Simulation summary

monoclinic Rh2GaP (No. 14) by DFT-r2SCAN => ρλ along the worst axis 31.2 ×10⁻¹⁶ Ω m²
monoclinic Ca2RhIrO6 (No. 12) by DFT-HSE06 => max abs(m) in Ir atomic spheres 0.61 μB, max abs(m) in Rh atomic spheres 0.34 μB, max abs(m) in O atomic spheres 0.16 μB
orthorhombic BaAg2ZrS4 (No. 23), for T = 300 K by r2SCAN+rVV10 => heat-carrier mean free path (median) 6.7 nm, median vg of heat-carrying phonons 1.5 km s⁻¹, median τ of heat-carrying phonons 4.5 ps
tetragonal VNi6Si (No. 123), under uniaxial strain of +0.8% in the [100] direction by DFT-PBEsol => average volume per atom 10.6 Å^3/atom
Sc2InS (P63/mmc) by DFT (LDA) => calculated band gap Eg 0.00 eV
MgTi2O4 spinel (No. 227), (111) in-plane biaxial strain of -2.4% by PET-OMat-S (machine-learned potential) => average volume per atom 10.9 Å^3/atom
tetragonal La5RuTe4 (No. 87) by r2SCAN+rVV10 => calculated Eg^SOC 0.00 eV
monoclinic Rb2PaNp2Se6 (No. 12) by r2SCAN+rVV10 => energy above hull (E_hull) 15 meV/atom, cohesion energy 4.89 eV/atom, crystallographic density Dx 5.92 g/cc, formation energy with SOC -1.682 eV/atom
K2NaTaO8 (I-42m) by MACE-MPA-0+D3(BJ) (machine-learned potential) (remark: doubtful: it relaxed to a cell whose proportions differ from the given one's by over 8%) => G_Hill 8.74 GPa, modulus of elasticity (Hill average) 24.37 GPa, C11 81.98 GPa, C12 31.57 GPa, C13 26.82 GPa, C33 37.80 GPa
cubic Ru2FeSn (No. 225) by r2SCAN with spin–orbit coupling => orbital contribution to the Ru magnetic moment with spins oriented along the a axis 0.008 μB, orbital contribution to the Fe magnetic moment with spins oriented along the a axis 0.055 μB
rhombohedral LaWN3 (No. 161) by DFT-r2SCAN => crystallographic density Dx 9.35 g/cc, energy relative to competing phases -93 meV/atom, cohesion energy 6.47 eV/atom
orthorhombic CeAmS3 (No. 62) by DFT-r2SCAN => cohesion energy 5.24 eV/atom, crystallographic density Dx 6.82 g/cc
cubic IrSi2 (No. 225) by LAK => density of states within about 0.2 eV of the Fermi energy 0.296 states/eV per atom, average Fermi velocity 9.163 10⁵ m/s
trigonal NaIn2AlCl6 (No. 164) by r2SCAN+rVV10 => energy above hull (E_hull) 38 meV/atom, cohesion energy 3.36 eV/atom, crystallographic density Dx 3.03 g/cc
ZnIn2GeN4 (I-42m) by DFT-r2SCAN => average volume per atom 13.4 Å^3/atom
monoclinic SI2O6 (No. 15), small electron polaron by r2SCAN+rVV10 => trapping energy 0.66 eV, depth of the level below the bottom of the conduction band 2.37 eV, distortion energy E_dist 1.71 eV, hopping barrier 0.41 eV
trigonal YSiBO5 (No. 144), for T = 300 K by DFT-r2SCAN => frequency ω at which the normalized cumulative κL of 100 nm grains reaches 50% 91 1/cm, frequency ω at which the normalized cumulative κL of 100 nm grains reaches 90% 448 1/cm
trigonal Co3Pt2O7 (No. 143) by DFT-r2SCAN => average volume per atom 9.8 Å^3/atom
α-quartz SiO2 (P3221), C on Si's site next to C on Si's site by DFT-HSE06 (remark: the host may rearrange around C_Si–C_Si(-2); some electrons of C_Si–C_Si(-2) may be the host's own; some electrons of C_Si(-2) may be the host's own; the host may rearrange around C_Si(-2)) => binding energy of the complex (energy released on pairing) for C_Si (q = -2) + C_Si (q = 0) -> (C_Si–C_Si) (q = -2) 1.62 eV
hexagonal CoIr3Ge2 (No. 187), at p = 2 GPa by DFT-PBEsol => density of states within about 0.2 eV of the Fermi energy 0.609 states/eV per atom
wurtzite BP (No. 186), (10-10) in-plane biaxial strain of +0.5% by DFT-PBEsol => calculated minimum direct band gap 2.649 eV [experiment: BP (F-43m): smallest direct gap 4.25 eV (film, photo- and electroreflectance)]
Ca4AsNSe (I4mm) by DFT-r2SCAN => vibrational frequency with the highest IR intensity 439 1/cm, integrated intensity of the strongest infrared absorption band 2362 km/mol, total IR intensity 5258 km/mol, maximum polar LO phonon wavenumber 507 1/cm
D03 LaMg3(111)/β-BaO2H2(10-1) interface by r2SCAN+rVV10 with HSE06 band edges (remark: this method failed a lab check: a barrier's change between two metals on one substrate) => electron Schottky barrier 1.38 eV, hole Schottky barrier 5.10 eV
monoclinic Ta3Te4S2 (No. 12) by r2SCAN+rVV10 => DOS at the Fermi level (SOC included) 0.32 per eV per atom
monoclinic Ba6Ga3O (No. 4) by DFT-r2SCAN => ⟨V_Bader⟩(Ba) 36.4 Å3, ⟨V_Bader⟩(Ga) 51.3 Å3, ⟨V_Bader⟩(O) 18.8 Å3
orthorhombic Cu2ZnGeSe2S2 (No. 31), electrons in the conduction band by r2SCAN with spin–orbit coupling (remark: The undoped crystal's own electrons and holes change the coefficient by 10 μV/K or more up to 10¹⁸ per cm³ at 900 K, and the second set's often at heavier doping and lower temperature too. Those values hang on the gap, and on giving electrons and holes the same relaxation time. r2SCAN usually makes a gap too narrow. HSE06 gives these bands a gap of 1.45 eV) => maximum power factor divided by relaxation time at 300 K 6.0 ×10¹⁰ W/(m K² s), maximum power factor divided by relaxation time at 600 K 17 ×10¹⁰ W/(m K² s), maximum power factor divided by relaxation time at 900 K 29 ×10¹⁰ W/(m K² s)
monoclinic Cd2Sn2As3P (No. 5), (20-1) slab by r2SCAN+rVV10 => surface energy σ 0.73 J/m2
TiW2O8 (C2/c) by DFT-HSE06 => calculated band gap Eg 3.87 eV
cubic Sr2ScSbO6 (No. 225) by r2SCAN+D3(BJ) => hole effective mass (harmonic mean over directions) 1.164 m₀, highest zone-center phonon frequency of the computed cell 836.1 1/cm
orthorhombic CoCrO4 (No. 62) by r2SCAN+U => antiferromagnetic ordering temperature 45 K, TMF 70 K, Curie-Weiss temperature θCW -85 K, magnon energy bandwidth 13 meV, maximum spin-wave velocity 5.5 km s⁻¹, lowest magnon velocity 2.9 km s⁻¹ [experiment: CoCrO4 (phase not stated): Néel temperature 14 K]
GaAs, B_Ga–Se_As complex by DFT-HSE06 => binding energy of the complex (energy released on pairing) for Fermi level at the valence band maximum -0.24 eV, binding energy of the complex (energy released on pairing) for Fermi level in the middle of the gap -0.24 eV, binding energy of the complex (energy released on pairing) for Fermi level at the conduction band minimum -0.24 eV, binding energy of the complex (energy released on pairing) for neutral pair from neutral constituents -0.24 eV
tetragonal Tl2VCl5Br (No. 107) by DFT-r2SCAN => total magnetic moment per atom 0.11 μ_B/atom